DFT results

| Formula | Symmetry | Case | Method | Remark | Result | experiment |
|---|---|---|---|---|---|---|
| Ni (100) contact to Bi2Te3 monolayer | - | - | r2SCAN+rVV10 with HSE06 band edges | the sheet didn't stay whole; this method failed a lab check: a barrier's change between two contacts, against spectra | hole barrier 1.24 eV | - |
| Y3Ru2Au | P4/mmm | +1.5% uniaxial strain along [100] | HSE | - | density of states within about 0.2 eV of the Fermi level 0.441 states/eV per atom | - |
| CdMgSe2 | Pc, no. 7 | - | r2SCAN+rVV10 | - | distance to the next valence band 0.01 eV | - |
| RuRhNiAl3 | P4mm | Pb substituting for Al (next to 6 Al, 4 Ni and 4 Ru), 8.33% Pb | r²SCAN | - | density of states within about 0.4 eV of the Fermi level 0.303 states/eV per atom | - |
| Ir2SnZr | P6_3/mmc, no. 194 | - | r²SCAN | - | formation energy -0.7 eV/atom | - |
| C5H6N3NaO7 | P2_1/m, no. 11 | - | r2SCAN+rVV10 | - | electron effective mass 3.30 m_e | - |
| B2DyFe3 | P6/mmm, no. 191 | under +2.25% shear between [11-20] and [0001] | r²SCAN | - | density of states within about 0.2 eV of the Fermi level 0.928 states/eV per atom; spin polarisation near the Fermi level -73.02 %; largest spin moment on one atom 4.630 μB | - |
| triclinic magnesium pyrovanadate | - | - | r²SCAN | - | volume 12 Å³/atom | volume 12.13 Å³/atom (diffraction) |